DFT results

Ba$_2$ScAsO$_6$ in Fm$\bar{3}$m
functional: evGW0@r2SCAN
calculated smallest direct gap: 5.580 eV

CBr2Se4 in Pna21
functional: vdW-DF3-opt2
remark: doubtful: it relaxed to a cell whose proportions differ from the given one's by over 8%
calculated smallest direct gap: 1.255 eV

Cs$_2$KNaOI$_2$ in Immm, under biaxial strain of +2.4% in the (001) plane
functional: N12
calculated smallest direct gap: 1.532 eV

Sr$_4$N$_2$HI in R$\bar{3}$m, keeping the Ba$_4$N$_2$HI lattice
functional: optB88-vdW
calculated smallest direct gap: 1.640 eV

Tl$_3$SeCl in C2/m
functional: r2SCAN+rVV10
calculated smallest direct gap: 1.329 eV

C$_7$BrF$_4$N in Pna2$_1$, 3 GPa
functional: HSE06+D3
calculated smallest direct gap: 4.051 eV
hole mass (harmonic mean over directions): 2.212 m_e

iron trigallide in P4$_2$/mnm
functional: HSE06
calculated smallest direct gap: 1.545 eV

Ga$_2$S$_2$Te in I4$_1$md, -1.5% uniaxial deformation along [100]
functional: r²SCAN
calculated smallest direct gap: 2.520 eV

orthorhombic cesium lead bromide, +1.2% uniaxial deformation along [100]
functional: r2SCANh+SOC
calculated smallest direct gap: 3.404 eV

LiNbO3-type ZnGeO3 in R3c
functional: r²SCAN
calculated smallest direct gap: 2.375 eV

delta-gallium selenide in P6$_3$mc, +1% uniaxial deformation along [1$\bar{1}$00]
functional: HSE06+D3(BJ)
calculated smallest direct gap: 1.768 eV
measured: GaSe (P63mc): band gap 2.3 eV (film, 3 layers, 77 K, scanning tunnelling spectroscopy)

lanthanum niobate in I4$_1$/amd
functional: r²SCAN
calculated smallest direct gap: 4.766 eV
measured: LaNbO4 (monoclinic fergusonite, C2/c): band gap 4.35 eV (powder, UV-vis diffuse reflectance)

KBa$_2$SbO in P4/mmm
functional: LDA
calculated smallest direct gap: 0.200 eV

lanthanum sulfide iodide in R$\bar{3}$m
functional: HSE06+D3(BJ)
calculated smallest direct gap: 3.901 eV

CaS2 in Pna21
functional: OFR2
calculated smallest direct gap: 2.199 eV

ScBi$_3$Sb$_2$Se$_9$ in P3m1
functional: r²SCAN
calculated smallest direct gap: 0.487 eV